First-principles data

Crystal, Symmetry, Case, Method, Remark, Result, experiment
BaFeTeO6, P312, -, r2SCAN+U and HSE06, -, "k²_max (thickness-shear mode) 5.6 %; maximum effective transverse piezoelectric stress constant of a clamped thin film 0.81 C/m2; (e31,f²/ε)_max 4.7 GPa", -
BaIr2F12, P-1, -, r2SCAN+rVV10 shifted to the HSE06 gap, -, "calculated onset–gap separation (E_onset − E_gap) 0.02 eV; E_onset (direct absorption, α = 10/μm) 2.09 eV; absorption coefficient at 589 nm from direct transitions 14 per μm; limiting efficiency of a 0.5-micrometre-thick solar cell based on the direct absorption spectrum 11.4 %", -
Zn4SeS3, Pmn21, -, r2SCAN, -, average volume per atom 20.3 Å^3/atom, -
AcBr3, P63/m, -, r2SCAN+rVV10, -, rms vibrational amplitude of actinium along a single axis at T = 298 K 0.105 Å; rms vibrational amplitude of bromine along a single axis at T = 298 K 0.118 Å, -
antiperovskite Mn4N, Pm-3m, P = 12 GPa, HSE06, -, electronic density of states near the Fermi level (within about 0.2 eV) 0.542 states/eV per atom; spin polarisation near the Fermi level -76.48 %; maximum site-projected spin moment 4.122 μB, "Mn4N (Pm-3m) at ambient pressure: ordered moment 3.9 μB (for Mn, corner site, neutron diffraction)"
Ag4Nb5MoO15F5, P1, -, HSE06, -, calculated direct gap Eg^dir 2.42 eV; bandgap calculated with spin–orbit coupling (SOC) 2.38 eV, -
UNi2In, Fm-3m, -, r2SCAN, -, occupation n_6d per U atom 3.3; band center ε_6d − EF of occupied U states -2.87 eV; occupation n_5f per U atom 2.9; band center ε_5f − EF of occupied U states -0.82 eV; occupation n_3d per Ni atom 8.8; band center ε_3d − EF of occupied Ni states -1.97 eV, -
Zr4HfSiN2, P-6m2, +2.4% biaxial strain parallel to (0001), HSE06, -, electronic density of states near the Fermi level (within about 0.2 eV) 0.532 states/eV per atom, -
NiPd5, P-62m, -, PBEsol+DMFT, -, largest long-lived d-shell local moment in the paramagnetic state 0.820 μB; maximum short-time (τ = 0) d-shell moment 1.054 μB, -
L12 YAl3, -, positive charge carriers (holes), r2SCAN+SOC, "The undoped crystal's own electrons and holes change the coefficient by 10 μV/K or more up to 10²¹ per cm³ at 300 K, up to 10²¹ at 600 K and up to 10²¹ at 900 K, and the second set's often at heavier doping and lower temperature too. Those values, of which some even have their sign reversed, hang on the overlap, and on giving electrons and holes the same relaxation time. r2SCAN can close a real gap. HSE06 gives these bands no gap", thermoelectric power at 900 K and a carrier density of 1e+18 cm⁻³ -1 uV/K; thermoelectric power at 900 K and a carrier density of 1e+19 cm⁻³ -1 uV/K; thermoelectric power at 900 K and a carrier density of 1e+20 cm⁻³ -1 uV/K; thermoelectric power at 900 K and a carrier density of 1e+21 cm⁻³ -2 uV/K, -
Pb2Ti3O8, P21/m, -, r2SCANh, -, average volume per atom 14.1 Å^3/atom, -
Ba3CeRu2O9, P63/mmc, -, r2SCAN, -, average volume per atom 14.8 Å^3/atom, volume 14.53 Å³/atom (diffraction)